Computed values

At the r²SCAN+rVV10 level, ScAlRh2 (space group P4/mmm) shows a volume per atom of 14.7 A^3/atom.
At the DFT (PBEsol) level, HgZn2S3 (space group P3m1) shows a volume per atom of 21.2 A^3/atom.
At the r2SCAN meta-GGA level, BaThO3 (space group Imma) shows a volume per atom of 18.3 A^3/atom. In the lab, BaThO3 (Pm-3m) shows a volume of 17.98 Å³/atom (diffraction).
According to r²SCAN+U+rVV10, Cr2BF9 (space group P4132) has a volume per atom of 12.4 A^3/atom.
According to DFT (PBE), NaYbIn4 (space group P-6m2) has a volume per atom of 27.2 A^3/atom.
According to DFT (PBE), C15 TaCo2 (space group Fd-3m) (no spin) has a volume per atom of 12.7 A^3/atom. Experimentally, TaCo2 (Fd-3m) has a volume of 12.59 Å³/atom (diffraction).
At the PET-MAD-S 1.6 (machine-learned potential) level, Zr4Al2CN (space group P-3m1) shows a volume per atom of 16.9 A^3/atom.
At the HSEsol level, Ba2NCl (space group R-3m) shows a volume per atom of 26.7 A^3/atom.
At the DFT (PBE) level, BaCuSF (space group P4/nmm) shows a volume per atom of 19.3 A^3/atom.
According to r2SCAN meta-GGA, Ti8Mo4CN3 (space group P-3m1) (at 4 GPa) has a volume per atom of 12.9 A^3/atom.
At the r2SCAN meta-GGA level, ThTi2N4 (space group P2/c) shows a volume per atom of 13.3 A^3/atom.
According to r2SCAN meta-GGA, Hg2S3O10 (space group P2/c) has a volume per atom of 15.9 A^3/atom.